Simulation summary

PBE+D3(BJ) gives a neutral cadmium monovacancy (site 4 of 5) in Cd5HgS6 (P3m1) (supercell of 36 atoms) a largest spin moment on one atom of 0.000 μB. DFT-PBE predicts that sodium ferrate (Cmcm) (-2.4% biaxial strain parallel to (001)) has a largest spin moment on one atom of 1.179 μB, an energy relative to the unstrained cell of 3.125 meV/atom and a mean in-plane stress, positive in tension of -1.528 GPa. r²SCAN+D3(BJ) gives Ga3Al9O17N (P1) a largest spin moment on one atom of 0.610 μB. DFT-r2SCAN gives manganese(II) bromide (C2/m) (at 3 gigapascals) a largest spin moment on one atom of 4.471 μB. As measured, MnBr2 (trigonal, P-3m1) at ambient pressure has an ordered moment of 5 μB (for Mn, 1.35 K). revPBE gives TiBr2 (Fm-3m) a largest spin moment on one atom of 1.425 μB. DFT-PBEsol predicts that TiBiO3 (Pm-3m) has a largest spin moment on one atom of 0.000 μB, a Poisson's ratio (Hill average) of 0.388, a longitudinal speed of sound in a polycrystal of 5.526 km/s, a transverse speed of sound in a polycrystal of 2.367 km/s and an elastic Debye temperature of 347.3 K. DFT (LDA) gives spinel cadmium chromium sulfide (Fd-3m) a largest spin moment on one atom of 3.159 μB. As measured, it has an ordered moment of 3 μB (normal cubic spinel, single crystal, for Cr, 2 K, SQUID magnetometry). TPSS gives CaFe2TiO6 (R3) a largest spin moment on one atom of 3.715 μB.